[r²SCAN+rVV10] KBSe2 [Fddd]: volume = 24.7 Å³ per atom
[DFT (PBEsol)] tetragonal NaMgAs [P4/nmm, No. 129], -1% biaxial strain parallel to (001): volume = 22.4 Å³ per atom [measured: unstrained NaMgAs (P4/nmm): volume 23.26 Å³/atom (diffraction)]
[r2SCAN meta-GGA] Na2Cu2ZrS4 [C2/m]: volume = 18.5 Å³ per atom
[DFT (PBEsol)] AlB2-type ScB2: volume = 9.8 Å³ per atom [measured: volume 10.08 Å³/atom (diffraction)]